Calculated properties

Q: What does HSE06 hybrid DFT give for a random alloy of BN0.923P0.077 (F-43m)?
A: The calculated band gap including spin-orbit coupling is 4.14 eV.

Q: What does r2SCAN meta-GGA give for SRO (C222_1)?
A: The partial DOS of Sr 4d states at EF per eV and Sr atom is 0.028, the partial DOS of Ru 4d states at EF per eV and Ru atom is 1.07 and the partial DOS of O 2p states at EF per eV and O atom is 0.16.

Task: estimate the r2SCAN meta-GGA result for Hf2Ir3Sn2 (R3m).
Answer: mean net atomic charge of Hf from Bader analysis 1.80 e, mean net atomic charge of Ir from Bader analysis -1.53 e and mean net atomic charge of Sn from Bader analysis 0.50 e

Q: What does BEEF-vdW give for α-boron suboxide?
A: The isotropic shear modulus is 209 GPa, the isotropic Young's modulus is 480 GPa, the Poisson's ratio (polycrystalline average) is 0.147, the C11 is 583 GPa, the C12 is 118 GPa and the C13 is 49.3 GPa.
Experimentally, B6O (R-3m) has a shear modulus of 207 GPa (polycrystal, 99% dense, pulse-echo ultrasound) and a Young's modulus of 484 GPa (polycrystal, 99% dense, pulse-echo ultrasound).

Q: What does r2SCAN meta-GGA give for a neutral La-on-Na antisite (site 2 of 2) in Na2LaTlI6 (R3) (30-atom cell, from the pure elements)?
A: The defect formation energy is 1.0 eV.

Task: estimate the r2SCAN+U result for strontium cobalt iron oxide (Sr3CoFeO5) (Cm).
Answer: bulk modulus B 109 GPa

Q: What does HSE06 hybrid DFT give for Ni5Sb(PO4)6 (R3)?
A: The highest Ni on-site moment magnitude within atom-centered spheres is 1.86 μ_B and the highest O on-site moment magnitude within atom-centered spheres is 0.31 μ_B.

Q: What does PBE0 give for the Si–C complex (Si_B–C_N) in c-boron nitride?
A: The complex binding energy (positive if bound) for C_N^{0} + Si_B^{+} → (C_N-Si_B)^{+} is 0.05 eV and the complex binding energy (positive if bound) for C_N^{-} + Si_B^{+} → (C_N-Si_B)^{0} is 1.04 eV.

Task: estimate the r2SCAN meta-GGA result for Na3CeSm2S6 (C2/m).
Answer: shortest Sm–S bond length 2.81 Å, shortest Ce–S bond length 2.85 Å and shortest Na–S bond length 2.93 Å

Task: estimate the r2SCAN meta-GGA result for terbium tungsten nitride (TbWN3) (P2_1/m).
Answer: electron m* (∥ b) 0.82 m0, conduction-band effective mass at 16° from [101] 0.91 m0 and conduction-band effective mass at 5° from [10−1] 1.4 m0

Task: estimate the PET-OMat-S (machine-learned potential) result for LiRuF6 (R-3) (remark: without LO-TO splitting).
Answer: ω_max(Γ) 635 cm-1

Q: What does r2SCAN meta-GGA give for rhodium gallium phosphide (Rh2GaP) (P2_1/c)?
A: The interband part of Im ε(ω) at a photon energy of 3 eV is 14 and the interband part of Im ε(ω) at a photon energy of 5 eV is 10.

Q: What does r2SCAN shifted to the HSE06 gap give for lanthanum selenite (Pnma)?
A: The direct absorption edge (α = 1 μm⁻¹) is 5.34 eV, the calculated energy difference ΔE (absorption onset minus band gap) is 0.29 eV, the direct absorption edge (α = 10 μm⁻¹) is 5.70 eV, the α_direct at λ = 589 nm is 0.00 per μm and the ideal PCE at 0.5 μm absorber thickness (direct transitions only) is 0.0 %.

Task: estimate the DSH result for C6H4S4 (P-1).
Answer: calculated Eg^dir 3.922 eV

Q: What does PET-OMat-S (machine-learned potential) give for VNi2 (I4/mmm) (remark: without LO-TO splitting)?
A: The ω_max(Γ) is 268 cm-1.

Q: What does r2SCAN+U give for perovskite KNiF3 (Pm-3m)?
A: The ΔEf is -2.7 eV per atom.

Task: estimate the r2SCAN+rVV10 result for francium europium chloride (FrEuCl3) (P4/mbm).
Answer: electric field gradient (EFG) Vzz at francium nuclei 11.6 ×10²¹ V/m², EFG asymmetry parameter η at the Fr site 0.21, electric field gradient (EFG) Vzz at europium nuclei 1.35 ×10²¹ V/m², EFG asymmetry parameter η at the Eu site 0.00, unsigned quadrupole coupling constant (QCC) of Eu 29.5 MHz and highest Eu NQR frequency 8.86 MHz

Task: estimate the HSE06 + SOC result for GaN/In0.125Al0.25Ga0.625N grown on GaN(0001) (remark: this method failed a lab check: barrier for holes).
Answer: hole barrier from GaN into In0.125Al0.25Ga0.625N 0.062 eV

Task: estimate the r2SCAN+rVV10 result for IrSb3S6 (P2_1/m).
Answer: band gap pressure coefficient -77.1 meV/GPa, calculated band gap volume deformation potential 2.54 eV, calculated direct band gap deformation potential ∂Eg,dir/∂ln V -0.01 eV and bulk modulus (K) 32.9 GPa

Task: estimate the r2SCAN meta-GGA result for the (001) surface of CeYbS3 (Cmcm) (ending in CeS over S).
Answer: WF 4.0 eV

Q: What does r2SCAN+D4 give for HfAg3 (P4/nmm)?
A: The magnetic moment per atom is 0.0 μ_B/atom.

Q: What does HSE06 hybrid DFT give for strontium scandium tantalum oxide (Sr2ScTaO6) (C2/m)?
A: The optical dielectric constant is 4.04, the refr. index is 2.01, the birefringence δ is 0.012, the below-bandgap Fresnel reflectance is 0.112 and the αe is 15.7 Å³ per formula unit.

Q: What does HSE06 hybrid DFT give for mercury neptunium bromide (HgNp2Br6) (P-31m)?
A: The calculated direct gap Eg^dir is 3.21 eV.

Task: estimate the r2SCAN meta-GGA result for the Mg-Cu-Ga compound MgCu2Ga (P6_3/mmc).
Answer: shortest Cu–Ga bond length 2.48 Å and shortest Mg–Cu bond length 2.64 Å

Task: estimate the HSE06 hybrid DFT result for strontium calcium magnesium sulfide (SrCaMgS3) (C2/c).
Answer: frequency of the lowest Γ-point optical mode (negative values denote imaginary frequencies) -88.32 cm-1

Task: estimate the r2SCAN+rVV10 result for P6_3/m Si3N4(10-10)/R-3m Bi2GeTe4(0001).
Answer: W_sep 0.710 J m-2, shortest nearest-neighbor distance across the interface 2.19 Å and dipole potential step across the interface 0.697 eV

Task: estimate the r2SCAN+U result for lithium cuprate (C2/m).
Answer: average on-site plus induced spin moment μs per Cu 1 μ_B

Task: estimate the DFT (PBEsol) result for the Mn-Fe-Pd compound MnFe5Pd2 (Pmmm) ((001) biaxial strain, ε = +1%).
Answer: magnetic moment per atom 2.2 μ_B/atom

Q: What does r2SCAN+U give for Ba4SrZnW2O12 (R-3)?
A: The ρ is 7.10 g/cm^3.

Q: What does r2SCAN+rVV10 give for rubidium bismuth sulfide (RbBiS2) (R-3m)?
A: The average self-force constant of Rb is 38 N/m, the average self-force constant of Bi is 89 N/m and the average self-force constant of S is 71 N/m.

Task: estimate the HSE06 + SOC result for Zn2Ge2As3P (C2).
Answer: Seebeck coefficient at zero doping and 900 K with 1/τ(E) ∝ DOS(E) -546 μV/K

Q: What does r2SCAN+U and HSE06 give for cesium vanadium oxide (Cs2V5O13) (I4mm)?
A: The stiffness coefficient c11 is 62.4 GPa, the stiffness coefficient c12 is 12.2 GPa, the stiffness coefficient c13 is 6.1 GPa, the stiffness coefficient c33 is 20.5 GPa, the stiffness coefficient c44 is 12.4 GPa and the stiffness coefficient c66 is 26.9 GPa.